DFT results

r²SCAN+U run on Fe₂Pd(P₂O₇)₂ (space group P2₁/c, #14) finished: mean Bader charge on iron atoms = 2.10 e, mean Bader charge on palladium atoms = 1.01 e, mean Bader charge on phosphorus atoms = 3.90 e, mean Bader charge on oxygen atoms = -1.49 e
DFT (r2SCAN) run on RhPdAl₄ (space group C2/m, #12) finished: 4d-projected local density of states at the Fermi level per eV per rhodium atom = 0.26, 4d-projected local density of states at the Fermi level per eV per palladium atom = 0.089, 3p-projected local density of states at the Fermi level per eV per aluminum atom = 0.12
Eliashberg theory (on r²SCAN's linear response, with PBEsol's spin-orbit correction) run on TiW₃ (space group Immm, #71) finished: product λ⟨ω²⟩ of EPC constant and mean square phonon frequency = 208 meV², α²F-weighted log-average phonon energy from r2SCAN, including any correction for SOC = 19.4 meV
hybrid DFT (HSE06) run on CsBiIn2Cl6 (space group R3) finished: calculated energy band gap = 3.50 eV
DFT (r2SCAN) run on TiPt₂Zn₂Ga (space group Pmc2₁, #26) finished: ΔHf = -0.63 eV per atom
hybrid DFT (HSE06) run on AlSiP (space group P3m1, #156), uniaxially strained by -1.5% along [0001] finished: calculated minimum direct energy gap = 2.595 eV
r²SCAN+rVV10 run on YCI (space group C2/m, #12) finished: elastic stiffness C44 = 8.2 GPa, elastic stiffness C55 = 9.9 GPa, elastic stiffness C66 = 17.5 GPa, elastic stiffness C15 = -2.6 GPa, elastic stiffness C25 = 0.5 GPa, elastic stiffness C35 = 0.1 GPa
DFT (r2SCAN) run on La₁₂Ru₆In (space group Im-3, #204) finished: In 5s orbital occupancy per atom = 1.4, indium 5s band centre (filled states only, Fermi level at zero) = -5.23 eV, In 5p orbital occupancy per atom = 2.1, indium 5p band centre (filled states only, Fermi level at zero) = -1.29 eV
BKS (force field) run on rutile-type silica finished: mean atomic volume = 7.6 Å³ per atom [experimental value: volume 7.76 Å³/atom (diffraction)]
DFT (r2SCAN) run on MgHfPdAg (space group F-43m) finished: N(EF) including spin-orbit coupling = 0.56 per eV per atom
r²SCAN+rVV10 run on CdZnTe₂(100) [zincblende (110)] on top of LaFeO₃(100) finished: work of separation = 0.71 J/m2, shortest film–substrate distance = 1.95 Å, interface dipole potential = 0.66 eV
DFT (r2SCAN) run on Y₂Mn₄Sn₃Si (space group Amm2, #38) (remark: not the ground state; doubtful: the cells may be in different spin or electronic states, so their differences needn't come from the stated change) finished: mean separation ⟨d⟩ between silicon and its 5 closest neighbors = 2.511 Å
r²SCAN+rVV10 run on lithium metasilicate-type Li₂SiO₃(100)/Ti(0001) interface (remark: this method failed its lab check) finished: work of separation = 1.04 J/m2, work of adhesion Wad (at most 2γ_metal) = 1.04 J/m2, contact angle = 124 degrees
DFT (r2SCAN) run on CsYCdSe₃ (space group Cmcm, #63) finished: unit-cell edge length a = 4.279 Å, unit-cell edge length b = 16.152 Å [experimental value: a = 4.239, b = 15.819, c = 11.064 Å (153 K, diffraction, on the paper's own axes)]
DFT (PBEsol) run on AgYTe₂ (space group I-42d, #122) (remark: doubtful) finished: harmonic average of the effective mass of holes over crystal directions = 1.233 m₀
DFT (r2SCAN) run on Cu₃VTe₃Se (space group R3m, #160) finished: mean atomic volume = 24.8 Å³ per atom
CAM-B3LYP run on VCoGe (space group F-43m) finished: lowest zone-center optical phonon frequency (negative if imaginary) = 263.2 cm⁻¹
DFT (r2SCAN) run on YMg₄Rh₂ (space group P4₂/mnm, #136) finished: EFG Vzz (Y) = -5.08 ×10²¹ V/m², ηQ(Y) = 0.76, EFG Vzz (Mg) = 1.49 ×10²¹ V/m², ηQ(Mg) = 0.28, magnitude of the Mg quadrupole coupling constant = 7.17 MHz, highest nuclear quadrupole resonance frequency of magnesium = 2.12 MHz
r²SCAN+U run on Co(BF₄)F (space group C2/c, #15) finished: EFG Vzz (Co) = 9.32 ×10²¹ V/m², ηQ(Co) = 0.68, magnitude of the Co quadrupole coupling constant = 94.6 MHz, highest nuclear quadrupole resonance frequency of cobalt = 19.3 MHz, EFG Vzz (B) = 0.033 ×10²¹ V/m², ηQ(B) = 0.22
DFT (r2SCAN) run on V₇Al (space group Cmmm, #65) finished: spectral reflectance R(λ) at 450 nm = 53 %, spectral reflectance R(λ) at 550 nm = 53 %, spectral reflectance R(λ) at 633 nm = 57 %, spectral reflectance R(λ) at 650 nm = 58 %
r²SCAN+rVV10 shifted to the HSE06 gap run on CsSeO₂F (space group P2₁/m, #11) finished: n∞ = 1.65, ion-clamped dielectric constant = 2.71, refractive index at a wavelength of 589 nm = 1.67, birefringence Δn at long wavelengths = 0.152, Δn(589 nm) = 0.165, Abbe number = 39
DFT (r2SCAN) run on Ca₈NiAu₂ (space group C2/m, #12) finished: Ca–Ni nearest-neighbor distance = 2.74 Å, Ca–Au nearest-neighbor distance = 3.01 Å
r²SCAN shifted to the HSE06 gap run on Li₂Cu₂ThSe₄ (space group C2/m, #12) finished: n∞ = 2.62, ion-clamped dielectric constant = 6.88, refractive index at a wavelength of 589 nm = 2.90, birefringence Δn at long wavelengths = 0.181, Δn(589 nm) = 0.266, direct absorption edge (α = 1 μm⁻¹) = 2.35 eV
WC run on Al₃BN₂P₂ (space group P-4m2, #115), at 8 GPa finished: calculated minimum direct energy gap = 0.340 eV
HSE06 with spin–orbit coupling run on HgGeTe (space group P3m1, #156), holes finished: Seebeck coefficient (1e+18 cm⁻³ doping, 900 K) = -14 μV/K, Seebeck coefficient (1e+19 cm⁻³ doping, 900 K) = -14 μV/K, Seebeck coefficient (1e+20 cm⁻³ doping, 900 K) = -14 μV/K, Seebeck coefficient (1e+21 cm⁻³ doping, 900 K) = -11 μV/K
r²SCAN+rVV10 run on Sc₄MnCo₆Si(10-12) slab (space group P-3m1, #164) finished: E_vac − EF = 3.42 eV
DFT (r2SCAN) run on La₃TaO₇ (space group P-1, #2), T = 600 K finished: 50% thermal conductivity accumulation frequency at 100 nm grain size = 61 cm⁻¹, 90% thermal conductivity accumulation frequency at 100 nm grain size = 280 cm⁻¹
hybrid DFT (HSE06) run on Al3P2Sb (space group Immm), on the lattice of Al3As2Sb finished: calculated energy band gap = 0.00 eV
r²SCAN+U shifted to the HSE06 gap run on Li₆MnFe₂O₆ (space group C2/m, #12) finished: direct absorption edge (α = 1 μm⁻¹) = 3.57 eV, calculated absorption onset energy minus bandgap = 0.32 eV, direct absorption edge (α = 10 μm⁻¹) = 5.35 eV, coefficient of direct absorption for 589 nm light = 0.00 per μm, ideal PCE at 0.5 μm absorber thickness (direct transitions only) = 0.8 %
DFT (r2SCAN) run on TiNiPd (space group C2/m, #12) finished: Ti–Ni nearest-neighbor distance = 2.43 Å, Ti–Pd nearest-neighbor distance = 2.63 Å
r²SCAN+rVV10 run on Ga₂Se₅(20-1) slab (space group C2/m, #12), outermost layer Se, subsurface Se and Ga, from the bulk band edges finished: surface electron affinity (EA) = 4.10 eV
DFT (r2SCAN) run on Pt₃Zn₂Sn (space group P-3m1, #164) finished: mean atomic volume = 15.6 Å³ per atom